First-principles data

B4 Mg1 N2 O1 Sc4 (space group R-3m) / DFT-r2SCAN / V/N: 10.9 Å³/atom
Cd1 O3 Zn2 (space group P3m1), +2.25% (10-10) biaxial strain / BEEF-vdW / V/N: 14.3 Å³/atom
Au3 Mg1 (space group I4/mmm) / MACE-MPA-0 (machine-learned potential) / V/N: 17.8 Å³/atom [measured: Au3 Mg1 (Cmcm): volume = 16.92 Å³/atom (diffraction)]
Fe1 In1 V6 (space group Pm-3) / DFT-r2SCAN / V/N: 13.9 Å³/atom
Al1 As1 B2 P1 Sb1 (space group Cm) / DFT-HSE06 / V/N: 17.4 Å³/atom
C8H8OS2 (space group P-1), +1% (001) biaxial strain / HSE06+D3(BJ) / V/N: 10.5 Å³/atom [measured: unstrained C8H8OS2 (P-1): volume = 10.56 Å³/atom (123 K, diffraction)]
8H hexagonal perovskite Ba2CrTaO6 / r2SCAN+U / V/N: 13.5 Å³/atom
Ca1 I1 N1 Sr1 (space group P-3m1), -0.5% (0001) biaxial strain / DFT-r2SCAN / V/N: 24.6 Å³/atom
LaCuO3 (space group R-3c), -0.5% biaxial strain in the (10-10) plane / DFT-HSE06 / V/N: 11.7 Å³/atom [measured: unstrained LaCuO3 (R-3c): volume = 11.54 Å³/atom (diffraction)]
K2La2US6 (space group C2/m) / r2SCAN+rVV10 / V/N: 30.4 Å³/atom
Cr2 O5 (space group C2/m) / r2SCAN+U / V/N: 15.0 Å³/atom
Hg1 Mg2 Se4 Zn1 (space group Pmm2) / DFT-PBEsol / V/N: 25.8 Å³/atom
Ir20 Y23 (space group P-3m1) / DFT-r2SCAN / V/N: 21.1 Å³/atom
Ca2Ag17 (space group R-3m) / DFT-r2SCAN / V/N: 19.5 Å³/atom
Mn2 O21 Pb7 Si6 (space group P-1) / DFT-r2SCAN / V/N: 14.7 Å³/atom
4H-BaRuO3 (space group P63/mmc) / DFT-r2SCAN / V/N: 13.7 Å³/atom [measured: BaRuO3 (R-3m): volume = 13.78 Å³/atom (diffraction)]